DFT results

1. MgLa2GeO6 (space group R-3): BLYP calculated bandgap 4.46 eV
2. Pd2As2O7 (space group C2/m, no. 12): HSE06 calculated bandgap 2.64 eV
3. 15R-ZnS: HSE06 calculated bandgap 3.43 eV [observed: ZnS (phase not stated): band gap 3.68 eV (300 K, direct)]
4. ordered NaInSe0.5S1.5 (space group C2, no. 5): HSE06 calculated bandgap 2.83 eV [observed: NaInSe0.5S1.5 (alloy, R-3m): band gap 2.89 eV (optical reflectance)]
5. Cs4CeTh3S8 (space group R-3m, no. 166): HSE06 calculated bandgap 0.00 eV
6. BaCuGaGe2 (space group I-4m2, no. 119), in the unit cell of BaAgGaGe2: PBEsol calculated bandgap 0.00 eV
7. InSiTe3 (space group C2/m, no. 12): HSE06 calculated bandgap 1.10 eV
8. ordered SrBr0.75Cl0.25I (space group P1, no. 1): LDA calculated bandgap 3.84 eV
9. orthorhombic perovskite YInO3: PBEsol calculated bandgap 2.77 eV [observed: YInO3 (P63cm): band gap 3.8 eV (powder, diffuse reflectance edge)]
10. C30H32N6O2 (space group P-1, no. 2): r2SCAN+rVV10 calculated bandgap 3.09 eV
11. CsCo2MnBr8 (space group R-3, no. 148): HSE06 calculated bandgap 0.00 eV
12. MgZn3S3Te (space group P3m1), on the lattice of CdZn3S3Te: HISS+SOC calculated bandgap 0.98 eV
13. In8Al2P8BiSb (space group Pm, no. 6): r2SCAN+rVV10 calculated bandgap 0.19 eV
14. CuBSe2(010) slab (space group Pna21, no. 33), 3.7 Å thin film: HSE06 calculated bandgap 2.18 eV
15. NH3OF4 (space group P1, no. 1): HSE06 calculated bandgap 5.19 eV
16. Ca6AuO8 (space group I4/mmm, no. 139): HSE06 calculated bandgap 1.88 eV